Calculated properties

Crystal & Symmetry & observed & Functional & Remark & Result \\
\hline
ZnNbF6 & Pnma & - & PET-OMat, harmonic, on a structure that the potential relaxed and DFT didn't & - & first phononic band gap edge ratio from a machine-learned interatomic potential (upper/lower, 1 when there is no gap) 1.04; zero-point energy from a machine-learned potential 49.8 meV per atom; vibrational contribution to the entropy at T = 298 K (ML potential) 188.0 J/(mol K) \\
La3FeBi & R3m & - & PBEsol+DMFT & - & electronic specific heat coefficient Cel/T 12.020 mJ/(mol K²) \\
MgAuGa & P-62m & - & r2SCAN meta-GGA & - & constant-volume heat capacity at 50 K 29.1 J/(mol K); constant-volume heat capacity at 100 K 53.1 J/(mol K); constant-volume heat capacity at 200 K 67.8 J/(mol K); constant-volume heat capacity at 298 K 71.7 J/(mol K); constant-volume heat capacity at 600 K 74.1 J/(mol K); constant-volume heat capacity at 1000 K 74.4 J/(mol K) \\
B-Ta2O5 & C2/c & Ta2O5 (phase not stated): standard entropy 34.2 cal/(mol K) (298 K) & r2SCAN meta-GGA & - & phonon contribution to the entropy (T = 50 K) 9.1 J/(mol K); phonon contribution to the entropy (T = 100 K) 32.2 J/(mol K); phonon contribution to the entropy (T = 200 K) 85.4 J/(mol K); phonon contribution to the entropy (T = 298 K) 131.6 J/(mol K); phonon contribution to the entropy (T = 600 K) 234.5 J/(mol K); phonon contribution to the entropy (T = 1000 K) 318.5 J/(mol K) \\
Y6AlSb2 & P-62m & - & r2SCAN+rVV10 & - & hull distance 0.0 meV per atom; cohesive energy (E_coh) 4.72 eV per atom; DOS at EF 0.69 per eV per atom; unrenormalised electronic heat capacity coefficient 14.67 mJ/(mol K²); density 5.27 g cm⁻³; formation enthalpy with spin-orbit coupling -0.789 eV per atom \\
TiSi3 & Imma & - & PET-MAD, harmonic, at constant volume, on a structure that the potential relaxed and DFT didn't & - & lattice specific heat Cv at 298 K (harmonic phonons, ML potential) 83.6 J/(mol K) \\
AgRuF6 & R-3 & - & r2SCAN meta-GGA & - & constant-volume heat capacity at 50 K 53.6 J/(mol K); constant-volume heat capacity at 100 K 95.2 J/(mol K); constant-volume heat capacity at 200 K 142.4 J/(mol K); constant-volume heat capacity at 298 K 165.6 J/(mol K); constant-volume heat capacity at 600 K 189.6 J/(mol K); constant-volume heat capacity at 1000 K 196.0 J/(mol K) \\
BaHf(PO4)2 & P-3 & - & r2SCAN meta-GGA & - & constant-volume heat capacity at 50 K 49 J/(mol K); constant-volume heat capacity at 100 K 101 J/(mol K); constant-volume heat capacity at 200 K 163 J/(mol K); constant-volume heat capacity at 298 K 203 J/(mol K); constant-volume heat capacity at 600 K 260 J/(mol K); constant-volume heat capacity at 1000 K 283 J/(mol K) \\
non-crystalline indium gallium silicon oxide (Ga/(In+Ga+Si) = 0.19, Si/(In+Ga+Si) = 0.1) & - & - & r2SCAN+rVV10 & a learned potential made the glass & vibrational entropy at 300 K 2.51 k_B per atom; zero-point energy 67.1 meV per atom \\
CaGe3 & I4/mmm & Sommerfeld coefficient 6.32 mJ/(mol K²) (from the heat capacity) & r2SCAN meta-GGA & - & ΔSC 1.2 meV; spread in the pairing gap Δ 22 %; London length λL 58 nm; superconducting coherence length 66 nm; electronic specific heat coefficient γ including electron-phonon enhancement 6.5 mJ/(K² mol of formula units); sum of the spin-up and spin-down DOS at the Fermi energy 0.35 per eV per atom \\
Mg4RhPdGe2 & P-6m2 & - & PBEsol+DMFT & - & electronic specific heat coefficient Cel/T 3.416 mJ/(mol K²) \\
LaCo2Si & R-3m & - & PBEsol+DMFT & - & electronic specific heat coefficient Cel/T 10.416 mJ/(mol K²) \\
LiMnFeO4 & Imma & - & r2SCAN+U & - & phonon contribution to the entropy (T = 50 K) 2.8 J/(mol K); phonon contribution to the entropy (T = 100 K) 16.1 J/(mol K); phonon contribution to the entropy (T = 200 K) 58.1 J/(mol K); phonon contribution to the entropy (T = 298 K) 102.2 J/(mol K); phonon contribution to the entropy (T = 600 K) 204.4 J/(mol K); phonon contribution to the entropy (T = 1000 K) 288.4 J/(mol K) \\
Ti6AuAl5 & P2/m & - & r2SCAN meta-GGA & - & hull distance 0.0 meV per atom; cohesive energy (E_coh) 4.60 eV per atom; DOS at EF 0.55 per eV per atom; unrenormalised electronic heat capacity coefficient 15.7 mJ/(mol K²); density 5.28 g cm⁻³; formation enthalpy with spin-orbit coupling -0.487 eV per atom \\
Y8Te4SeS3 & R-3m & - & r2SCAN+rVV10 & - & hull distance 40 meV per atom; cohesive energy (E_coh) 5.45 eV per atom; DOS at EF 0.31 per eV per atom; unrenormalised electronic heat capacity coefficient 11.5 mJ/(mol K²); density 5.76 g cm⁻³; formation enthalpy with spin-orbit coupling -1.904 eV per atom \\
La2Fe3CoSi4 & P-4m2 & - & r2SCAN meta-GGA & - & hull distance 38 meV per atom; cohesive energy (E_coh) 5.04 eV per atom; DOS at EF 0.50 per eV per atom; unrenormalised electronic heat capacity coefficient 11.8 mJ/(mol K²); density 6.07 g cm⁻³ \\